DFT results

formula  symmetry  system  experimental value  method  remark  mean atomic volume [Å3/atom]
monoclinic C14H12CdN4O5S2  C2/c, monoclinic  -  -  r2SCAN+rVV10  -  11.3
trigonal nickel palladium telluride Ni2PdTe6  P-31m, trigonal  -  -  r2SCAN+rVV10  -  23.3
tetragonal Br3 Ca2 Sb1 Yb1  P4/mmm, tetragonal  -  -  r2SCAN+rVV10  -  31.5
BaPtTeO6  P312  -  -  DFT (r2SCAN)  -  15.5
tetragonal strontium nickel hydride Sr2NiH4  I4/mmm, tetragonal  -  -  hybrid DFT (HSE06)  -  14.4
trigonal cesium thallium zinc bromide Cs3TlZn2Br8  P-3m1, trigonal  -  -  r2SCAN+rVV10  -  37.9
IrInS4  P2/m  -  -  PET-MAD-S 1.6 (machine-learned potential)  -  19.6
monoclinic protactinium tin oxide Pa2SnO6  C2/c, monoclinic  -  -  DFT (r2SCAN)  -  15.0
monoclinic Ba-Ag-Bi compound Ba2AgBi2  C2/m, monoclinic  -  -  r2SCAN+rVV10  -  36.5
tetragonal Mg1 P4 Si2 Zn1  I-4, tetragonal  -  -  LAK  -  20.2
ternary skutterudite Ge3Ir2S3  R-3, rhombohedral  -  -  r2SCAN+rVV10  -  17.9
tetragonal potassium sodium gold oxide K2NaAuO  P4/mmm, tetragonal  -  -  DFT-PBEsol  -  24.8
rhombohedral Bi1 Lu2 O6 Sb1  R3, rhombohedral  +0.5% biaxial strain in the (0001) plane  -  MS-B86bl  doubtful  17.5
hexagonal C2 Cr4 Ge1 S1  P-6m2, hexagonal  -  -  DFT (r2SCAN)  -  11.8
trigonal Ag18 Al9 Bi1 In8 O36  P-3m1, trigonal  -  -  r2SCANh  -  12.9
InAg  P63/mmc  -  -  MACE-MPA-0 (machine-learned potential)  -  23.9
Zr4Ta4Se3S  I4mm  -  -  r2SCAN+D3(BJ)  -  19.5
monoclinic strontium niobium oxide Sr4Nb5O15  C2/m, monoclinic  -  -  DFT (r2SCAN)  -  13.4
orthorhombic magnesium molybdenum nitride Mg3MoN4  Pmn21, orthorhombic  -  -  DFT (r2SCAN)  -  12.8
ZrVSi  P4/nmm  -  volume = 16.41 Å³/atom (diffraction)  OFR2  -  16.1
Li4Ba6Mg2NF17  P4/mmm  -  -  DFT (r2SCAN)  -  13.2
monoclinic Pd-Au-Sn compound Pd8AuSn2  C2/m, monoclinic  -  -  DFT-PBEsol  -  15.7
monoclinic Na1 P1 Ra1 S4  P21/m, monoclinic  -  -  r2SCAN+rVV10  -  27.8
Ga4AsSb3  I-42m  -  -  DFT-PBEsol  -  27.0
MgAl6O10  Cm  -  -  DFT (r2SCAN)  -  9.3
monoclinic barium tin niobium nitride BaSnNbN3  P21/c, monoclinic  -  -  r2SCAN+rVV10  -  17.1
Cr4Zn2CN  P-3m1  -  -  DFT (r2SCAN)  -  11.5
ZrRh2Zn  Fm-3m  -  -  DFT (r2SCAN)  -  15.3
orthorhombic ordered Sn0.4Ge0.3Si0.3  Imm2, orthorhombic  -4.5% biaxial strain in the (001) plane  -  DFT (r2SCAN)  -  25.1
cubic Ca-Pt-Pd compound Ca2PtPd  Fm-3m, cubic  -  -  DFT (LDA)  -  19.7
PdIn  Pm-3m  +2% biaxial strain in the (111) plane  -  hybrid DFT (HSE06)  -  17.9
monoclinic scandium indium gallium nitride ScInGa2N4  P2/m, monoclinic  -  -  DFT-PBEsol  -  10.6